Calculated properties

Compound  Symmetry  System  Theory  Result  observed
Mo2Si4O7(PO4)4  P-1  -  r2SCAN+U  second-order elastic constant C44 40.4 GPa; second-order elastic constant C55 46.5 GPa; second-order elastic constant C66 16.3 GPa; second-order elastic constant C14 -12.8 GPa; second-order elastic constant C15 -0.5 GPa; second-order elastic constant C16 -11.6 GPa  -
silver iron tin selenide Ag2FeSnSe4  Pmn21  -  LC-ωPBE  computed maximum gap around the Fermi energy 5.946 eV; computed HOMO-LUMO gap 5.946 eV; largest atomic spin magnetic moment 3.568 μB  -
ZrOTe  P4/nmm  -  DFT-HSE06  computed electronic band gap of a single layer 1.44 eV  -
AgCuGa2Te2S2  C2  (11-1) slab  r2SCAN+rVV10  surface energy γ 0.50 J/m^2  -
barium gold oxide Ba5Au2O2  C2/m  -  r2SCAN+rVV10  bare intraband plasma frequency ħω_p 1.92 eV; lowest of the three principal unscreened plasma energies 1.83 eV; localized surface plasmon resonance quality factor −ε1/ε2 at 633 nm 0.51; total solar absorptance of an opaque surface 55 %; VLT (10 nm film) 72 %; hyperbolic bandwidth 0.00 eV  -
SrCa3SiGeO8  C2  -  HISS  computed bandgap energy 6.56 eV  -
TaWMo2Si2Ge6  Imm2  -  DFT-r2SCAN  D_calc 9.732 g/cm3; nearest-neighbor distance averaged over all atoms 2.668 Å; lattice parameter a 4.679 Å; unit-cell edge length b 9.355 Å; lattice parameter c 8.176 Å; avg. NN distance at the Ta site (10 neighbors) 2.710 Å  -
Cu-In-Ga compound CuInGa  F-43m  -  DFT-r2SCAN  shortest Cu–Ga bond length 2.62 Å; shortest Cu–In bond length 2.62 Å  -
γ-Si3N4  Fd-3m  -  LAK  computed Eg (direct) 4.452 eV  band gap = 4.8 eV (cubic spinel, powder, soft X-ray absorption and emission spectroscopy)
thallium bismuth fluoride TlBi4F13  I-4  -  r2SCAN shifted to the HSE06 gap + SOC  refractive index extrapolated to infinite wavelength 1.85; electronic part of the relative permittivity (εel) 3.44; n(589 nm) 1.89; zero-frequency electronic birefringence Δn(0) 0.006; optical anisotropy Δn (589 nm) 0.008; νd 31  -
chromium nitride Cr2N  Pbcn  -  DFT-HSE06  computed bandgap energy 0.53 eV  Cr2N (P-31m): band gap = 0 eV (metallic, no gap)
Ca-Pt-Au compound Ca2PtAu3  R-3m  -  DFT-PBEsol  lowest zone-center optical phonon frequency (negative if imaginary) 54.13 cm⁻¹; phonon resistivity ρph perpendicular to c at room temperature 16.69 micro-ohm cm; phonon-induced electrical resistivity in the c direction at room temperature 24.94 micro-ohm cm; electron-phonon coupling constant λ 0.301; 300 K electron mean free path 9.688 nm  -